Calculated properties

1. C20H12ClNO4S (P-1, triclinic): r2SCAN+rVV10 occupation n_2p per N atom 3.2, normalized first moment of the occupied N 2p projected density of states about the VBM -5.78 eV, occupation n_3p per S atom 3.8, normalized first moment of the occupied S 3p projected density of states about the VBM -3.24 eV, occupation n_3p per Cl atom 5.1, normalized first moment of the occupied Cl 3p projected density of states about the VBM -3.25 eV
2. ordered AlSb0.75As0.25 (R-3m, rhombohedral), at 6 GPa: PET-MAD-S 1.6 (machine-learned potential) frequency of the lowest Γ-point optical mode (negative values denote imaginary frequencies) 68.22 cm-1
3. cubic BeTe (110)/cubic Ge (110): r2SCAN+rVV10 with dielectric-dependent hybrid r2SCAN band edges valence band offset of BeTe with respect to Ge -1.19 eV
4. NO3Br (P212121): r2SCAN+rVV10 and r2SCAN stiffness coefficient c44 3.3 GPa, stiffness coefficient c55 3.7 GPa, stiffness coefficient c66 11.9 GPa
5. ZnTa2N4 (Fd-3m, cubic), hole carriers: HSE06 with spin–orbit coupling maximum power factor per unit relaxation time (PF/τ) for Seebeck magnitudes ≥ 100 μV/K at 300 K 7.2 ×10¹⁰ W/(m K² s)
6. CaZn2N2 (P-3m1): HSE06 calculated smallest direct gap 1.89 eV; vs expt.: band gap = 1.98 eV (trigonal, isostructural to CaMg2N2, ceramic, 10 K, photoluminescence)
7. In6MoO12 (R-3): HSE06 calculated smallest direct gap 3.82 eV, theoretical density 6.98 g/cm^3
8. La9Co2In3 (P-3m1, trigonal): r²SCAN volume per atom 31.2 Å³/atom
9. ordered Mg0.75Hg0.25Te (P-43m, cubic): HSE06 HSE06 BTE lattice thermal conductivity κL in the best-conducting direction at 300 K 3.06 W m⁻¹ K⁻¹
10. MgCdZn3Te5, (010) slab, about 9 Å thick (on the ordered crystal's own axes): LDA electron affinity (EA) 3.49 eV
11. DyPtIn (P-62m, hexagonal): r²SCAN enthalpy of formation -1.15 eV per atom
12. tondiite Cu3Mg(OH)6Cl2: r2SCAN shifted to the HSE06 gap refractive index in the long-wavelength limit 1.77, high-frequency dielectric constant ε∞ 3.13, RI at 589 nm 1.81, Δn(λ → ∞) 0.095, birefringence at a wavelength of 589 nm 0.118, V-number 26